- K₂Na₂BaSb₂ (#166): r²SCAN+rVV10 density 3.41 g/cm³, cohesive energy 2.47 eV/atom
- ordered Ge₁.₂₅Si₀.₇₅C (#6), neutral Si_C (site 3 of 4), periodic cell with 24 atoms: GGA-PBE density of states within about 0.4 eV of the Fermi level 0.069 states/eV per atom
- CaWO₄ (#88): GLLB-SC mean electron mass 4.97 electron masses
- CuCdF4 (I4/mcm): GGA-PBE largest atomic moment 0.70 μB, magnetisation 0.00 T, lead of parallel spins over the best other order -3 meV per magnetic atom
- cubic SnTiO₃ (#221): HSE calculated band gap 1.99 eV [experimental value: SnTiO3 (R-3): band gap 1.82 eV (powder, diffuse reflectance)]
- CSi₇ (#121): GGA-PBEsol volume 17.0 Å³ per atom
- FeBi₂ (#140), NSP calculation: r²SCAN volume 21.5 Å³ per atom
- SbSCl (Pnma): LDA calculated smallest direct gap 1.662 eV
- TiMoN (#109): r²SCAN bulk modulus 228 GPa
- TlCN (#160): r²SCAN density 6.29 g/cm³, energy above competing phases 374 meV/atom, cohesive energy 4.46 eV/atom [experimental value: TlCN (CsCl type, Pm-3m): density 5.96 g/cm³]
- CsSrBi (P4/nmm): HSEsol volume 48.6 Å³ per atom
- CuGa₂Si₂As₅ (#5): HSE calculated least direct gap 1.36 eV, density 4.89 g/cm³, energy above competing phases 1 meV/atom
- CH3SH on a Ge–Ge dimer of Ge(100) at +3% strain: PySCF (PBE-D3) binding energy of the intact molecule 0.894 eV, barrier to moving the hydrogen 0.0365 eV, binding energy of the split molecule 2.08 eV, energy released on splitting 1.18 eV
- CuInGeSe₄ (#82): r²SCAN density 5.39 g/cm³, energy above competing phases -2 meV/atom, cohesive energy 3.35 eV/atom
- Y2HgS4 (Fd-3m): r²SCAN+rVV10 calculated least direct gap 0.69 eV
- CuAl2O4 (Fd-3m): r²SCAN (remark: doubtful) density of states within about 0.4 eV of the Fermi level 0.412 states/eV per atom, spin polarisation near the Fermi level -97.72 %
- TlNi₂S₂ (#139): GGA-PBE net moment 0.00 μB per atom
- KTaO3 (Pm-3m), -1.2% biaxial strain in the (001) plane: PBE0@PBE calculated band gap 4.62 eV [experimental value: unstrained KTaO3 (Pm-3m): band gap 3.5 eV (powder, diffuse reflectance)]
- Ti₂CuAl (#139): PET-MAD-S 1.6 (machine-learned potential) lowest optical phonon at the zone centre (negative if imaginary) 157.2 cm⁻¹
- Mg₂Si (#225), (110) in-plane biaxial strain of +1%: GW (G0W0@PBE) calculated band gap 0.55 eV [experimental value: unstrained Mg2Si (antifluorite, Fm-3m): band gap 0.77 eV (0 K)]
- LaZn2 (Imma): GGA-PBE volume 22.5 Å³ per atom [experimental value: volume 23.00 Å³/atom (diffraction)]
- zinc blende MnSe: r²SCAN volume 24.9 Å³ per atom [experimental value: volume 24.64 Å³/atom (diffraction)]
- Sc2SeS2 (Immm): HSE calculated band gap 2.12 eV
- CdZn3S2Se2 (R3m): Stillinger-Weber (force field) lowest optical phonon at the zone centre (negative if imaginary) 55.31 cm⁻¹
- ScHfN₂ (#227): r²SCAN energy of formation -2.11 eV per atom
- CaZnBeN₂ (#156): r²SCAN, averaged at 300 K mean hole mass 0.67 mₑ
- NaBa₂NbO₄(O₂) (#38): r²SCAN volume 15.4 Å³ per atom
- MnCo₂B₃ (#62): r²SCAN energy of formation -0.30 eV per atom
- TaNb₂C₃ (#164): GGA-PBEsol lowest optical phonon at the zone centre (negative if imaginary) 125.3 cm⁻¹, resistivity from phonons at 300 K (in the basal plane) 18.97 μΩ cm, resistivity from phonons at 300 K (along c) 19.10 μΩ cm, electron-phonon coupling constant λ 0.767, electrons' mean free path at 300 K 4.248 nm
- TiNbN₂ (#123), +4.5% [110]/[001] shear strain: rSCAN calculated band gap 0.00 eV
- InAuAgSb (#156): GGA-PBEsol resistivity times mean free path, ρλ (in the basal plane) 11.50 10⁻¹⁶ Ω m², resistivity times mean free path, ρλ (along c) 16.38 10⁻¹⁶ Ω m²
- Y₃SbTeSe₂ (#123): r²SCAN+rVV10 volume 30.1 Å³ per atom